crystal, symmetry, case, measured, functional, volume per atom [Å3/atom]
tetragonal Mn₁₀LiAs₄Te₄, P4̄2m, -, -, DFT-r2SCAN, 24
orthorhombic AlGa₄P₂As₃, Imm2, (010) plane strained biaxially by -2.4%, -, PET-MAD-S 1.6 (machine-learned potential), 21
Cu2GeS3, Imm2, at 10 GPa, -, DFT-r2SCAN, 17
orthorhombic TaBaRbS₄, Pnma, -, -, r2SCAN+rVV10, 29
tetragonal gadolinium copper oxide (Gd₂CuO₄), I4/mmm, -, volume 12.85 Å³/atom (diffraction), DFT-r2SCAN, 13
Chevrel-phase NpMo6Se8, R-3, -, -, MACE-MPA-0 (machine-learned potential), 21
tetragonal Al₂ZnCuLa, I4̄m2, -, -, DFT-r2SCAN, 20
orthorhombic InAu₂Y₂, Cmmm, -, -, r2SCAN+SOC, 23
orthorhombic ScCuCsS₃, Cmcm, -, -, DFT-r2SCAN, 24
TaAuAl, P4/nmm, -, -, DFT-r2SCAN, 17
Cs2Al2As2S, C2/m, at 4 GPa, -, rMS-RPBEl, 28
orthorhombic ZnKRbH₄, Cmcm, -, -, DFT-r2SCAN, 18